Simulation summary

Within r2SCAN+rVV10, amorphous Si0.53Al0.47O1.24N0.35 (remark: a learned potential made the glass; this method failed its lab check; its conductivities tend to be low) is found to have a 100 K thermal conductivity by the Allen-Feldman (AF) method of 0.492 W m⁻¹ K⁻¹, a 150 K thermal conductivity by the Allen-Feldman (AF) method of 0.748 W m⁻¹ K⁻¹, a 200 K thermal conductivity by the Allen-Feldman (AF) method of 0.937 W m⁻¹ K⁻¹, a 250 K thermal conductivity by the Allen-Feldman (AF) method of 1.08 W m⁻¹ K⁻¹, a 400 K thermal conductivity by the Allen-Feldman (AF) method of 1.32 W m⁻¹ K⁻¹ and a 500 K thermal conductivity by the Allen-Feldman (AF) method of 1.40 W m⁻¹ K⁻¹.
Within HSE, scheelite-type lithium scandium tetrafluoride is found to have a theoretical minimum direct energy gap of 8.89 eV.
Within r2SCAN+rVV10, C5H10Br2O2 (P2_1/c) is found to have an elastic shear modulus of 7.0 GPa, a Young's modulus E of 18.0 GPa, a Poisson's ratio ν of 0.29, a crystallographic density D_x of 2.23 g/cm^3, a bulk modulus of elasticity of 13.5 GPa and a universal anisotropy of 1.4.
Within r²SCAN, Y3Zr3NiTe2 (P-62m) is found to have a reflectance at 450 nm of 43 %, a reflectance at 550 nm of 41 %, a reflectance at 633 nm of 51 % and a reflectance at 650 nm of 51 %.
Within r2SCAN+rVV10, Rb3PaV2Te6 (C2/m) is found to have a density-of-states mass of conduction electrons of 14 m_0, a N_C (300 K) of 1.3e+21 per cm³, an energy separation to the next conduction band of the same spin of 0.22 eV, an E_CBM(opposite spin) − E_CBM of 0.34 eV, an effective mass of a hole (m*_h) of 15 m_0 and a valence band DOS mass of 11 m_0.
Ga0.7Sc0.3O1.29N0.14 deposited on Si was studied in dielectric-dependent PBE0 (remark: a learned potential made the glass; this method failed its lab check), where its theoretical band gap of the dielectric equals 4.723 eV.
Within r²SCAN, Cu2InBSe4 (I-4) is found to have a bulk modulus B of 75 GPa.
Y4Se7S (P1) was studied in r²SCAN, where its cell volume per atom equals 23 A^3/atom.
Within HSE, Ca4Fe3CrO10 (P2_1/c) is found to have a maximum magnitude of the atomic-sphere moment μ(Fe) of 3.97 Bohr magnetons, a maximum magnitude of the atomic-sphere moment μ(Cr) of 2.33 Bohr magnetons and a maximum magnitude of the atomic-sphere moment μ(O) of 0.18 Bohr magnetons.
Ba2Pd3AuSb4 (P-4m2) was studied in r2SCAN+rVV10, where its real part of the dielectric constant at a wavelength of 633 nm equals -2.4 and its ε_2 at 633 nm equals 9.2.
Within r²SCAN, 119Sn Mössbauer spectroscopy of Mg8NiSn2 (Immm) is found to have an isomeric shift of Sn referred to CaSnO3 or SnO2 of 1.98 mm/s and a quadrupole splitting ΔE_Q of Sn of -0.11 mm/s.
BaPd2Pt (R-3m) was studied in r²SCAN, where its average Bader charge of Ba equals 1.24 e, its average Bader charge of Pd equals -0.33 e and its average Bader charge of Pt equals -0.59 e.
Within HSE, SrCuCrS3 (P2_1/m) (90° spin spiral) is found to have a theoretical E_g of 1.7 eV.
Within HSE, Hf6In2S (Fm-3m) is found to have a theoretical minimum direct band gap of 0.267 eV.
N on O's site in YScO2(O2) (Cm) (site 2a at 0.78 0 0.66) was studied in r2SCAN with HSE06 band edges, where its (+/0) level relative to the valence band maximum equals 2.03 eV, its donor ionization energy (+/0) equals 3.42 eV, its acceptor ionization energy (0/−) equals 2.49 eV and its (0/−) level's depth below the conduction band minimum equals 2.96 eV.
Within r2SCAN+rVV10, the TiAl3(001)/Ni(100) interface is found to have a work of separation per unit area of 4.91 J m-2, a minimum interfacial distance of 2.32 Å and a work function of the film minus that of the substrate of -0.769 eV.
Within r2SCAN with HSE06 band edges, Ga_i in GaAl3O6 (P-1) (at the chemical potential limit most favorable to the defect) (remark: further charges may be stable) is found to have an E_form (E_F at midgap) of 4.33 eV.
Within r²SCAN, CaPtSn3 (I4mm) is found to have a Drude plasma frequency of 3.94 eV, an rms band velocity at the Fermi level of 7.26 ×10⁵ m/s, a resistivity–mean free path product (ρλ) of 24.5 ×10⁻¹⁶ Ω m², a ħω_p,min of 3.80 eV, a Drude plasma energy (maximum over directions) of 4.02 eV and a resistivity–mean free path product along the best axis of 23.6 ×10⁻¹⁶ Ω m².
YPtAg (P2_1/m) was studied in HSE, where its theoretical E_g equals 0.0 eV.
Cu3AsS4 (I-42m) was studied in HSE, where its theoretical minimum direct energy gap equals 0.87 eV, its theoretical band gap with SOC equals 0.72 eV and its theoretical minimum direct band gap with spin-orbit coupling equals 0.86 eV. As measured, it has a band gap of 1.2 eV.
Within HSE06 + SOC, electrons in BiRhO3 (Pnma) is found to have a peak relaxation-time-normalized power factor at 300 K of 11 ×10¹⁰ W/(m K² s), a peak relaxation-time-normalized power factor at 600 K of 39 ×10¹⁰ W/(m K² s) and a peak relaxation-time-normalized power factor at 900 K of 66 ×10¹⁰ W/(m K² s).
Within r2SCAN+rVV10, MnSbSe2Br (Pnma) is found to have an elastic shear modulus of 22.0 GPa, a Young's modulus E of 55.3 GPa, a Poisson's ratio ν of 0.26, a crystallographic density D_x of 5.48 g/cm^3, a bulk modulus of elasticity of 36.6 GPa and a universal anisotropy of 0.28.
Within r²SCAN, K3AgMg2F9 (C2/m) is found to have a theoretical E_g of 0.7 eV.
Within r²SCAN, Rh3PdAl4 (P4/mmm) is found to have a cell volume per atom of 13 A^3/atom.